First-principles data

Within r²SCAN, Hg2Zn5S4Se3 in R3m is found to have a lowest optical phonon at the zone centre (negative if imaginary) of 17.54 cm⁻¹.
IrPTe in No. 14 was studied in r²SCAN, where its theoretical least direct gap equals 1.27 eV and its theoretical band gap with spin-orbit coupling equals 0.80 eV.
Fr4KLiGa2F12 in No. 166 was studied in r2SCAN shifted to the HSE06 gap + SOC, where its refractive index at long wavelengths equals 1.53, its electronic permittivity equals 2.34, its refractive index at 589 nm equals 1.54, its birefringence at long wavelengths equals 0.001, its birefringence at 589 nm equals 0.000 and its Abbe number equals 85.
Na2In2GeS6 in No. 9 was studied in r²SCAN, where its lattice constant a equals 12.154 Å, its lattice constant b equals 7.922 Å, its lattice constant c equals 12.405 Å and its cell angle β equals 108.70 degrees. When it is measured, a = 12.165, b = 7.821, c = 12.236 Å (single crystal, 293 K, single-crystal X-ray diffraction, on the paper's own axes).
Within r2SCAN+rVV10, Fm-3m LaTe(100) on R-3m TlBiTe2(10-14) is found to have a shortest distance across of 3.32 Å and an interface dipole of -1.01 eV.
Within r2SCAN+rVV10, C15H22O2 in No. 5 is found to have a mean Bader charge (C) of 0.11 e, a mean Bader charge (H) of 0.03 e and a mean Bader charge (O) of -1.21 e.
Within r²SCAN, the lanthanum cobalt gallium carbide La2Co2GaC in No. 71 is found to have a quadrupole coupling size (Co) of 37.8 MHz, a highest NQR line (Co) of 7.35 MHz, a field gradient Vzz (Ga) of -11.3 ×10²¹ V/m², a field gradient's asymmetry (Ga) of 0.45, a quadrupole coupling size (Ga) of 46.7 MHz and a highest NQR line (Ga) of 24.1 MHz.
Within r²SCAN, the calcium palladium gallium silicide Ca2Pd4Ga3Si in No. 115 is found to have a unscreened plasma energy of free electrons of 4.59 eV, a least unscreened plasma energy over polarisations of 3.86 eV, a lowest plasmon of 12.94 eV, a plasmonic quality −ε1/ε2 at 633 nm of 1.1, a sunlight absorbed by an opaque piece of 29 % and a daylight through a 10 nm film of 35 %.
Within r2SCAN+rVV10, RbAgO(110) [I4/mmm] on GdTaO4(010) [P2/c] is found to have a work of separation of 0.549 J/m², a shortest distance across of 2.40 Å and an interface dipole of -2.90 eV.
the Sc-Zr-Ag compound Sc3Zr2Ag in No. 123 was studied in r²SCAN, where its permittivity at 633 nm (ε1) equals -3.9 and its permittivity at 633 nm (ε2) equals 17.
Within HSE, NaNi2AtO6 in No. 146 is found to have a sizes of the largest moments within atomic spheres (Ni) of 1.70 μB.
A Sb vacancy in CuScSb2S5 in No. 36 (site 4a at 0 0.35 0.78) was studied in HSE, where its transition level above valence band (-1/-3) equals 0.75 eV and its transition level below conduction band (-1/-3) equals 0.83 eV.